Computed values

We ran r2SCAN+U on Ba2Co(BO3)2 (space group C2/m) and found that its 2p-projected electron count per O site in the occupied bands is 5.1 and its occupied O 2p band center relative to the valence band maximum is -3.03 eV.
We ran DFT (r2SCAN) on TlPuO (space group P4/nmm, #129) and found that its free-carrier plasma frequency is 3.05 eV, its root-mean-square Fermi velocity is 2.91 ×10⁵ m/s, its ρ_0 × λ is 21.5 ×10⁻¹⁶ Ω m², its lowest plasma frequency ω_p is 1.59 eV, its maximum plasma frequency is 3.57 eV and its figure of merit ρλ along the optimal transport axis is 16.1 ×10⁻¹⁶ Ω m².
When LiGaI3 (space group P2_1/m, #11) is calculated with hybrid DFT (HSE06), the calculated minimum direct band gap is 3.31 eV, the calculated electronic band gap E_g with SOC included is 3.10 eV and the calculated smallest same-k valence-to-conduction gap with SOC is 3.20 eV.
When B2 TmCd is calculated with HSEsol, the cell length a is 3.644 angstrom. In experiments on TmCd (Pm-3m), a = 3.663 Å (CsCl type, 298 K).
We ran DFT (r2SCAN) on YCo5P3 (space group Cmcm, #63) and found that its ΔH_f is -0.7 eV/atom.
When BaAg3Cd2 (space group P6/mmm, #191) is calculated with DFT (r2SCAN), the ΔH_f is -0.2 eV/atom.
When Mg3Au2Ga4 (space group C2/m) is calculated with DFT (r2SCAN), the ρλ along the worst axis is 17.2 ×10⁻¹⁶ Ω m².
We ran DFT (r2SCAN) on Na2WTe4O12 (space group C2/c) and found that its CBM effective mass is 3.00 mₑ.
We ran r2SCAN+rVV10 with HSE06 band edges on LaOBr on PtS2 and found that its E_c(top layer) - E_c(bottom layer) is 1.89 eV.
We ran hybrid DFT (HSE06) on the random-alloy phase of Ce0.743Zr0.257O2 (space group Fm-3m, #225) and found that its calculated electronic band gap E_g with SOC included is 3.43 eV.
We ran AM05 on D0a NbNi3 and found that its mean atomic volume is 12 A^3/atom. When NbNi3 (Pmmn) is measured, the volume is 12.32 Å³/atom (diffraction).
When Zn2PdO4 (space group Cmmm, #65) is calculated with hybrid DFT (HSE06), the ΔH_f is -1.0 eV/atom.
When C14H19NO3S (space group P-1) is calculated with r2SCAN+rVV10, the electron m* at 29° relative to the a axis is 9.9 mₑ, the m_e* (11° from [101]) is 12 mₑ and the electron effective mass at 5° from the b axis is 42 mₑ.
When Rb3CmF8 (space group I4/mmm, #139) is calculated with DFT (r2SCAN), the mean atomic volume is 19 A^3/atom.
We ran DFT (r2SCAN) on Hf2MoCo6Al3 (space group P4/mmm, #123) (remark: doubtful: it includes the strain energy of another functional's geometry) and found that its ΔH_f is -0.3 eV/atom.
When SrCaAuSi3 (space group Fmmm) is calculated with DFT (r2SCAN), the bulk modulus B is 73 GPa.
When ordered MnIn0.5Ga0.5 (space group P4/mmm, #123) is calculated with TM, the electronic density of states near the Fermi level (within about 0.2 eV) is 0.477 states/eV per atom, the average Fermi velocity is 5.238 10⁵ m/s, the spin polarisation in the vicinity of the Fermi level is -31.27 % and the largest single-site spin moment (m_max) is 2.756 μB.
When AgMg(CO3)2 (space group P-1, #2) is calculated with DFT (r2SCAN), the principal component of the electric field gradient at the silver site is -12.2 ×10²¹ V/m², the η of the EFG at Ag is 0.16, the principal component of the electric field gradient at the magnesium site is -1.09 ×10²¹ V/m², the η of the EFG at Mg is 0.41, the abs(C_Q) for Mg is 5.27 MHz and the highest Mg NQR frequency is 1.53 MHz.
We ran OFR2 on Rh4NiPtAl6 (space group I4/mmm, #139) and found that its calculated band gap is 0.0 eV.
When osbornite (titanium nitride) is calculated with revPBE+D3, the polycrystalline shear modulus G is 210 GPa, the E_iso is 511 GPa, the isotropic Poisson's ratio is 0.219, the single-crystal elastic constant C11 is 683 GPa, the single-crystal elastic constant C12 is 114 GPa and the single-crystal elastic constant C13 is 114 GPa. Experiment gives TiN (Fm-3m) a shear modulus of 192 GPa (cubic), a Young's modulus of 450 GPa (298 K), a Poisson's ratio of 0.25, a C11 of 625 GPa (cubic) and a C12 of 165 GPa (cubic).
When Ti4Co3Pd (space group C2/m, #12) is calculated with EAM (force field), the mean atomic volume is 15 A^3/atom.
When TiTa2Nb3Ge3 (space group R3, #146) is calculated with DFT (PBEsol), the crystallographic density D_x is 9.512 g cm⁻³, the average nearest-neighbor distance ⟨d_NN⟩ is 2.608 angstrom, the cell length a is 5.683 angstrom, the lattice parameter c is 16.97 angstrom, the avg. distance from Nb to its 6 NNs is 2.702 angstrom and the avg. distance from Ta to its 6 NNs is 2.706 angstrom.
We ran MACE-MPA-0 (machine-learned potential) on Zr2TaSiC4 (space group P3m1) (-1.5% biaxial strain in the (11-20) plane) and found that its mean atomic volume is 14 A^3/atom.
We ran DFT (r2SCAN) on LaCu9Si4 (space group I4/mcm, #140) and found that its average partial charge on lanthanum by Bader partitioning is 1.59 e, its average partial charge on copper by Bader partitioning is -0.14 e and its average partial charge on silicon by Bader partitioning is -0.09 e.